zinc-blende SiGe in F-43m, (110) surface, 17.8 Å film, hydrogen-capped
functional: r2SCANh
theoretical Eg (direct): 1.562 eV

half-Heusler HfNiSn in F-43m, +2.4% biaxial strain in the (001) plane
functional: GW (G₀W₀@PBE)
theoretical Eg (direct): 1.746 eV

GeMgO3 in Cm, sheared by +3% between the [010] and [100] axes
functional: DFT-PBE
remark: doubtful: the gap is so narrow that the bands may be crossed or inverted
theoretical Eg (direct): 0.217 eV
lab value: unstrained GeMgO3 (Pbca): optical gap 5.68 eV (polycrystal, 295 K, diffuse reflectance)

zinc-blende InP in F-43m
functional: PBE0@PBE
theoretical Eg (direct): 1.977 eV
lab value: band gap 1.35 eV (300 K)

c-BN, ε_biax = +3% in the (001) plane
functional: HSE06@PBE
theoretical Eg (direct): 9.919 eV
lab value: BN (hexagonal (layered), P63/mmc): smallest direct gap 6.42 eV (film, 300 K, photocurrent excitation spectroscopy)

ZrSiC2 in R3m
functional: DFT-PBE
theoretical Eg (direct): 1.010 eV

AgAsBa in P6_3/mmc
functional: mBJ
theoretical Eg (direct): 0.770 eV

FNa in P6_3/mmc
functional: r2SCAN+rVV10
theoretical Eg (direct): 6.303 eV
lab value: FNa (Fm-3m): optical gap 10.6 eV (lowest absorption peak)